| formula | space group | experiment | functional | remark | result |
|---|---|---|---|---|---|
| pyrite-type nickel disulfide (NiS2) | No. 205 | heat capacity = 70.6 J/(mol K) (298 K), standard entropy = 72 J/(mol K) (298 K) | PET-OMAD-S (machine-learned potential) | - | lowest optical-branch frequency at the BZ center (negative for an imaginary mode) 126.8 cm^-1; mean coefficient of linear thermal expansion at T = 300 K 12.27 ppm/°C; mean Gruneisen parameter ⟨γ⟩ (300 K) 1.513; isobaric heat capacity at 300 K 68.43 J/(mol K); S(298.15 K) 77.91 J/(mol K) |
| Ba₂ClSb | No. 166 | - | PBEsol | - | lowest optical-branch frequency at the BZ center (negative for an imaginary mode) 72.25 cm^-1; mean coefficient of linear thermal expansion at T = 300 K 27.34 ppm/°C; mean Gruneisen parameter ⟨γ⟩ (300 K) 1.587; isobaric heat capacity at 300 K 102.08 J/(mol K); S(298.15 K) 196.72 J/(mol K) |
| ordered Ga₀.₅Al₀.₅As₀.₇₅P₀.₂₅ | No. 35 | - | PBEsol | - | lowest optical-branch frequency at the BZ center (negative for an imaginary mode) 74.56 cm^-1; mean coefficient of linear thermal expansion at T = 300 K 4.252 ppm/°C; mean Gruneisen parameter ⟨γ⟩ (300 K) 0.568; isobaric heat capacity at 300 K 44.74 J/(mol K); S(298.15 K) 57.88 J/(mol K) |
| ordered Ge₀.₅Si₀.₅SSe | No. 5 | - | PET-OMAD-S (machine-learned potential) | - | lowest optical-branch frequency at the BZ center (negative for an imaginary mode) 56.04 cm^-1; mean coefficient of linear thermal expansion at T = 300 K 10.05 ppm/°C; mean Gruneisen parameter ⟨γ⟩ (300 K) 0.331; isobaric heat capacity at 300 K 66.57 J/(mol K); S(298.15 K) 95.49 J/(mol K) |
| ordered ZnS₀.₅Te₀.₅ | No. 156 | - | PET-OMAD-S (machine-learned potential) | - | lowest optical-branch frequency at the BZ center (negative for an imaginary mode) 47.55 cm^-1; mean coefficient of linear thermal expansion at T = 300 K 6.513 ppm/°C; linear thermal expansivity normal to the c-axis at 300 K 7.913 ppm/°C; linear thermal expansion coefficient parallel to the c axis at 300 K 3.711 ppm/°C; mean Gruneisen parameter ⟨γ⟩ (300 K) 0.689; isobaric heat capacity at 300 K 47.12 J/(mol K) |
| chalcopyrite BCuSe₂ | - | - | PBEsol | - | lowest optical-branch frequency at the BZ center (negative for an imaginary mode) 73.00 cm^-1; mean coefficient of linear thermal expansion at T = 300 K 7.899 ppm/°C; mean Gruneisen parameter ⟨γ⟩ (300 K) 1.129; isobaric heat capacity at 300 K 85.44 J/(mol K); S(298.15 K) 108.08 J/(mol K) |
| ScInAl2N4 | P2/m | - | PBEsol | - | lowest optical-branch frequency at the BZ center (negative for an imaginary mode) 152.0 cm^-1; ⟨ε_∞⟩ 7.629; mean coefficient of linear thermal expansion at T = 300 K 8.518 ppm/°C; mean Gruneisen parameter ⟨γ⟩ (300 K) 1.866; isobaric heat capacity at 300 K 150.72 J/(mol K); S(298.15 K) 123.68 J/(mol K) |
| Al₂B₃N₄P | No. 44 | - | PET-OMAD-S (machine-learned potential) | - | lowest optical-branch frequency at the BZ center (negative for an imaginary mode) 198.5 cm^-1; mean coefficient of linear thermal expansion at T = 300 K 3.230 ppm/°C; mean Gruneisen parameter ⟨γ⟩ (300 K) 0.843; isobaric heat capacity at 300 K 138.2 J/(mol K); S(298.15 K) 92.24 J/(mol K) |
| Ni₅Al₃ intermetallic | No. 65 | - | PBEsol | - | lowest optical-branch frequency at the BZ center (negative for an imaginary mode) 127.2 cm^-1; mean coefficient of linear thermal expansion at T = 300 K 10.76 ppm/°C; mean Gruneisen parameter ⟨γ⟩ (300 K) 1.807; isobaric heat capacity at 300 K 183.12 J/(mol K); S(298.15 K) 201.92 J/(mol K) |
| cinnabar (mercuric sulfide) (HgS) | - | linear thermal expansion coefficient = 21.17 10⁻⁶/K (cinnabar, along c, 298 K), linear thermal expansion coefficient = 18.1 10⁻⁶/K (in the basal plane, 293 to 473 K), linear thermal expansion coefficient = 18.8 10⁻⁶/K (along c, 293 to 473 K), heat capacity = 48.4 J/(mol K) (298.15 K, evaluated compilation) | PBEsol | - | lowest optical-branch frequency at the BZ center (negative for an imaginary mode) 30.96 cm^-1; mean coefficient of linear thermal expansion at T = 300 K 24.39 ppm/°C; linear thermal expansivity normal to the c-axis at 300 K 24.52 ppm/°C; linear thermal expansion coefficient parallel to the c axis at 300 K 24.14 ppm/°C; mean Gruneisen parameter ⟨γ⟩ (300 K) 0.959; isobaric heat capacity at 300 K 47.78 J/(mol K) |
| ordered Mg₀.₇₅Cd₀.₂₅O | No. 47 | - | r2SCAN | - | lowest optical-branch frequency at the BZ center (negative for an imaginary mode) 114.9 cm^-1; mean coefficient of linear thermal expansion at T = 300 K 11.51 ppm/°C; mean Gruneisen parameter ⟨γ⟩ (300 K) 1.778; isobaric heat capacity at 300 K 40.30 J/(mol K); S(298.15 K) 36.16 J/(mol K) |
| L12 YAl3 | Pm-3m | - | PBEsol | - | lowest optical-branch frequency at the BZ center (negative for an imaginary mode) 182.7 cm^-1; mean coefficient of linear thermal expansion at T = 300 K 13.61 ppm/°C; mean Gruneisen parameter ⟨γ⟩ (300 K) 1.640; isobaric heat capacity at 300 K 93.72 J/(mol K); S(298.15 K) 107.24 J/(mol K) |
| orthorhombic tin(II) sulfide (SnS) | No. 62 | linear thermal expansion coefficient = 14.1 10⁻⁶/K (α, 300 K, average over axes), heat capacity = 49.3 J/(mol K) (298 K), standard entropy = 77 J/(mol K) (298.15 K, evaluated compilation) | PBEsol | doubtful: it relaxed to a cell whose proportions differ from the given one's by over 8% | lowest optical-branch frequency at the BZ center (negative for an imaginary mode) 39.49 cm^-1; mean coefficient of linear thermal expansion at T = 300 K 14.18 ppm/°C; mean Gruneisen parameter ⟨γ⟩ (300 K) 0.903; isobaric heat capacity at 300 K 48.08 J/(mol K); S(298.15 K) 77.98 J/(mol K) |
| calcium gold phosphide CaAuP | No. 194 | - | r2SCAN | - | lowest optical-branch frequency at the BZ center (negative for an imaginary mode) 57.48 cm^-1; mean coefficient of linear thermal expansion at T = 300 K 14.67 ppm/°C; linear thermal expansivity normal to the c-axis at 300 K 12.22 ppm/°C; linear thermal expansion coefficient parallel to the c axis at 300 K 19.56 ppm/°C; mean Gruneisen parameter ⟨γ⟩ (300 K) 1.700; isobaric heat capacity at 300 K 72.00 J/(mol K) |
| Ba3STe2 | P-3m1 | - | PBEsol | - | lowest optical-branch frequency at the BZ center (negative for an imaginary mode) 56.04 cm^-1; mean coefficient of linear thermal expansion at T = 300 K 14.40 ppm/°C; mean Gruneisen parameter ⟨γ⟩ (300 K) 1.468; isobaric heat capacity at 300 K 149.52 J/(mol K); S(298.15 K) 280.80 J/(mol K); ⟨ε_∞⟩ 5.985 |
| SiGe | P-3m1 | - | r2SCAN | - | lowest optical-branch frequency at the BZ center (negative for an imaginary mode) 87.04 cm^-1; mean coefficient of linear thermal expansion at T = 300 K 4.090 ppm/°C; linear thermal expansivity normal to the c-axis at 300 K 3.930 ppm/°C; linear thermal expansion coefficient parallel to the c axis at 300 K 4.411 ppm/°C; mean Gruneisen parameter ⟨γ⟩ (300 K) 0.623; isobaric heat capacity at 300 K 43.00 J/(mol K) |
| Al₂Ga₂N₃P | No. 35 | - | PET-OMAD-S (machine-learned potential) | - | lowest optical-branch frequency at the BZ center (negative for an imaginary mode) 142.8 cm^-1; mean coefficient of linear thermal expansion at T = 300 K 4.538 ppm/°C; mean Gruneisen parameter ⟨γ⟩ (300 K) 0.850; isobaric heat capacity at 300 K 148.32 J/(mol K); S(298.15 K) 135.76 J/(mol K) |
| MgTiRhAl intermetallic | No. 216 | - | r2SCAN | - | lowest optical-branch frequency at the BZ center (negative for an imaginary mode) 182.2 cm^-1; mean coefficient of linear thermal expansion at T = 300 K 10.09 ppm/°C; mean Gruneisen parameter ⟨γ⟩ (300 K) 1.766; isobaric heat capacity at 300 K 89.76 J/(mol K); S(298.15 K) 100.72 J/(mol K) |
| lithium aluminum germanide LiAlGe | No. 216 | - | PBEsol | - | lowest optical-branch frequency at the BZ center (negative for an imaginary mode) 292.6 cm^-1; mean coefficient of linear thermal expansion at T = 300 K 13.72 ppm/°C; mean Gruneisen parameter ⟨γ⟩ (300 K) 1.196; isobaric heat capacity at 300 K 66.72 J/(mol K); S(298.15 K) 73.29 J/(mol K) |
| ordered Hf₀.₅Zr₀.₂₅Ti₀.₂₅N | No. 65 | - | PBEsol | - | lowest optical-branch frequency at the BZ center (negative for an imaginary mode) 123.9 cm^-1; mean coefficient of linear thermal expansion at T = 300 K 6.371 ppm/°C; mean Gruneisen parameter ⟨γ⟩ (300 K) 1.825; isobaric heat capacity at 300 K 39.62 J/(mol K); S(298.15 K) 39.30 J/(mol K) |
| Ca₂Ir intermetallic | No. 225 | - | PBEsol | - | lowest optical-branch frequency at the BZ center (negative for an imaginary mode) 145.2 cm^-1; mean coefficient of linear thermal expansion at T = 300 K 12.89 ppm/°C; mean Gruneisen parameter ⟨γ⟩ (300 K) 1.287; isobaric heat capacity at 300 K 74.52 J/(mol K); S(298.15 K) 119.25 J/(mol K) |
| strontium magnesium oxide SrMg₃O₄ | No. 65 | - | r2SCAN | - | lowest optical-branch frequency at the BZ center (negative for an imaginary mode) 132.0 cm^-1; mean coefficient of linear thermal expansion at T = 300 K 17.01 ppm/°C; mean Gruneisen parameter ⟨γ⟩ (300 K) 2.379; isobaric heat capacity at 300 K 167.44 J/(mol K); S(298.15 K) 157.12 J/(mol K) |
| barium hafnium palladium oxide Ba₂HfPdO₆ | No. 225 | - | PET-OMAD-S (machine-learned potential) | - | lowest optical-branch frequency at the BZ center (negative for an imaginary mode) 117.3 cm^-1; mean coefficient of linear thermal expansion at T = 300 K 7.998 ppm/°C; mean Gruneisen parameter ⟨γ⟩ (300 K) 1.520; isobaric heat capacity at 300 K 207.9 J/(mol K); S(298.15 K) 236.9 J/(mol K) |
| GaAl5As6 | C222 | - | PBEsol | - | lowest optical-branch frequency at the BZ center (negative for an imaginary mode) 79.21 cm^-1; mean coefficient of linear thermal expansion at T = 300 K 4.206 ppm/°C; mean Gruneisen parameter ⟨γ⟩ (300 K) 0.561; isobaric heat capacity at 300 K 267.8 J/(mol K); S(298.15 K) 342.1 J/(mol K) |